{"formula": "Zr6FeCu", "sg": "I4/mmm", "xc": "r²SCAN", "states at the Fermi level [per eV per atom]": 0.70}
{"formula": "film of Th3P4 (110) (I-43d) on InP (110) (F-43m)", "xc": "r²SCAN+rVV10", "work of separation [J/m²]": 1.38, "shortest distance across [Å]": 2.15, "interface dipole [eV]": -0.38}
{"formula": "CuInAl4Se8", "sg": "C2, monoclinic", "xc": "r²SCAN", "shear modulus [GPa]": 24.6, "Young's modulus [GPa]": 61.8, "Poisson ratio": 0.26, "density [g/cm³]": 4.39, "hydrostatic bulk modulus [GPa]": 42.1, "universal anisotropy index": 0.93}
{"formula": "wurtzite BeO", "sg": "P63mc", "case": "F on O's site next to a vacancy of O", "xc": "PBE0", "binding energy (positive if they attract) (F_O(+1) + v_O(+2) → F_O–v_O(+3)) [eV]": -1.11, "binding energy (positive if they attract) (F_O(+1) + v_O(0) → F_O–v_O(+1)) [eV]": 0.06, "binding energy (positive if they attract) (F_O(0) + v_O(0) → F_O–v_O(0)) [eV]": 1.17, "binding energy (positive if they attract) (F_O(-1) + v_O(0) → F_O–v_O(-1)) [eV]": 1.23}
{"formula": "FeZr6Cl15", "sg": "Im-3m, cubic", "xc": "r²SCAN+rVV10", "field gradient Vzz (Fe) [×10²¹ V/m²]": 12.9, "field gradient's asymmetry (Fe)": 0.00, "field gradient Vzz (Zr) [×10²¹ V/m²]": -5.83, "field gradient's asymmetry (Zr)": 0.09, "quadrupole coupling size (Zr) [MHz]": 24.8, "highest NQR line (Zr) [MHz]": 7.43}
{"formula": "Ti2NbCo9", "sg": "R-3m", "xc": "r²SCAN", "site moments (Ti) [μB]": -0.80, "site moments (Nb) [μB]": -0.41}
{"formula": "Cs2RbTlCl4", "sg": "P2/m, monoclinic", "xc": "r²SCAN+rVV10 shifted to the HSE06 gap", "onset of direct absorption at 1 per μm [eV]": 5.16, "calculated onset above band gap [eV]": 0.20, "onset of direct absorption at 10 per μm [eV]": 5.68, "direct absorption at 589 nm [per μm]": 0.00, "efficiency of an ideal solar cell 0.5 μm thick by direct absorption [%]": 0.0}
{"formula": "Y2Sc3Rh2", "sg": "C2/m, monoclinic", "case": "(001) face, outermost layer Sc, subsurface Rh", "xc": "r²SCAN", "outer atoms move out from slab middle (Sc) [Å]": -0.21}
{"formula": "amorphous Zr-doped Al2O3 (8 cation % Zr)", "xc": "r²SCAN+rVV10", "remark": "a learned potential made the glass", "density [g/cm³]": 3.44}
{"formula": "Ta2V3N5", "sg": "P-6m2, hexagonal", "xc": "PET-OMat-S (machine-learned potential)", "lowest optical phonon at the zone centre (negative if imaginary) [cm⁻¹]": 84.92}
{"formula": "BaBePuN3", "sg": "P21/m, monoclinic", "xc": "r²SCAN", "states at Fermi level with spin-orbit coupling [per eV per atom]": 0.13}
{"formula": "C18H13Br2Cl", "sg": "C2, monoclinic", "xc": "r²SCAN", "r2SCAN gap without the coupling [eV]": 2.97}
{"formula": "TlPu3Br8", "sg": "R-3m, rhombohedral", "xc": "r²SCAN+rVV10", "site moments (Pu) [μB]": 5.30}
{"formula": "Mg14NiVO16", "sg": "P4/mmm", "case": "at 300 K", "xc": "r²SCAN+U", "lattice thermal conductivity (a) [W/(m K)]": 32, "lattice thermal conductivity (b) [W/(m K)]": 32, "lattice thermal conductivity (c) [W/(m K)]": 35}
{"formula": "TiTaWPt", "sg": "P4mm, tetragonal", "xc": "r²SCAN", "volume [Å³/atom]": 16}
{"formula": "AlGeSe3", "sg": "P-31m", "xc": "r²SCAN+rVV10", "isochoric specific heat at 298 K [J/(g K)]": 0.344}
{"formula": "PrCdPSe", "sg": "P3m1", "xc": "r²SCAN+rVV10", "formation energy [eV/atom]": -1.2}
{"formula": "CoInGa2O6", "sg": "C2/c, monoclinic", "xc": "r²SCAN+U", "volume [Å³/atom]": 12}
{"formula": "Cu4TiS4", "sg": "I-42m", "xc": "r²SCAN with spin–orbit coupling", "undoped conductivity over relaxation time (900 K) [×10¹⁸ per Ω m s]": 0.00099}
{"formula": "C12H10MgO5S", "sg": "C2/c, monoclinic", "xc": "r²SCAN+rVV10 shifted to the HSE06 gap", "refractive index at 589 nm (along b)": 1.71, "refractive index at 589 nm (at 11° from c)": 1.76, "refractive index at 589 nm (at 35° from a)": 1.90}
{"formula": "Ag2VO2(AsO4)", "sg": "P-1, triclinic", "xc": "r²SCAN with spin–orbit coupling", "valence spin splitting [meV]": 0.00, "valence spin splitting coefficient α [eV Å]": 0.00, "conduction spin splitting [meV]": 0.00, "conduction spin splitting coefficient α [eV Å]": 0.00}
{"formula": "AlSiO3", "sg": "P-31m, trigonal", "case": "conduction electrons", "xc": "HSE06 with spin–orbit coupling", "Seebeck coefficient at 900 K (doping 1e+18 per cm³) [μV/K]": -878, "Seebeck coefficient at 900 K (doping 1e+19 per cm³) [μV/K]": -679, "Seebeck coefficient at 900 K (doping 1e+20 per cm³) [μV/K]": -481, "Seebeck coefficient at 900 K (doping 1e+21 per cm³) [μV/K]": -284}
{"formula": "film of FeBO3 (10-11) (R-3c) on BeF2 (10-10) (P3121)", "xc": "r²SCAN+rVV10 with HSE06 band edges", "valence offset (film less substrate) [eV]": 3.21, "conduction offset (film less substrate) [eV]": -4.13}
{"formula": "V6Mo3Cr", "sg": "P21/m", "xc": "r²SCAN", "magnetisation [T]": 0.035, "spin polarisation at Fermi level [%]": -1}
{"formula": "ErRhSi", "sg": "Pnma, orthorhombic", "xc": "r²SCAN", "nearest neighbours (Rh–Si) [Å]": 2.45, "nearest neighbours (Er–Si) [Å]": 2.93}
{"formula": "CsUO2(NO3)3 (cesium uranyl nitrate)", "sg": "R-3c, rhombohedral", "xc": "r²SCAN", "remark": "without LO-TO splitting", "highest zone-center phonon frequency [cm-1]": 1572}
{"formula": "RbHfF5", "sg": "Cmce", "case": "interstitial H, in the growth that favours it most", "xc": "r²SCAN with HSE06 band edges", "formation energy with Fermi level at valence band top (charge +1) [eV]": -3.45, "formation energy with Fermi level at valence band top (charge 0) [eV]": 3.42, "formation energy with Fermi level at valence band top (charge -1) [eV]": 9.10}
{"formula": "ZnO (zinc oxide)", "sg": "P42/mnm, tetragonal", "case": "uniaxial [001] strain of +0.8%", "observed": "unstrained ZnO (P63mc): band gap 3.4 eV", "xc": "HSE", "calculated band gap [eV]": 2.4}
{"formula": "Mg2MoO4(SeO3)", "sg": "P21, monoclinic", "case": "300 K", "xc": "r²SCAN", "frequency below which heat is carried in 100 nm grains (50%) [cm-1]": 52, "frequency below which heat is carried in 100 nm grains (90%) [cm-1]": 240}
{"formula": "Sr3Cu2Sn7", "sg": "Cmmm, orthorhombic", "xc": "r²SCAN", "states at the Fermi level per eV per atom of its element (Sr 4d)": 0.33, "states at the Fermi level per eV per atom of its element (Cu 3d)": 0.098, "states at the Fermi level per eV per atom of its element (Sn 5s)": 0.058, "states at the Fermi level per eV per atom of its element (Sn 5p)": 0.36}
{"formula": "Sr2GdRuO6", "sg": "P21/c, monoclinic", "case": "(001) face, outermost layer O, subsurface 2 Sr and, on the other side, outermost layer 2 O, subsurface GdRu", "xc": "r²SCAN", "mean surface energy [J/m²]": 1.14, "filled surface states above valence top [eV]": 0.46, "mean tensile surface stress averaged over directions [N/m]": 0.7}
{"formula": "HfAg2", "sg": "I4/mmm, tetragonal", "xc": "r²SCAN", "mean Bader charge (Hf) [e]": 1.51, "mean Bader charge (Ag) [e]": -0.76}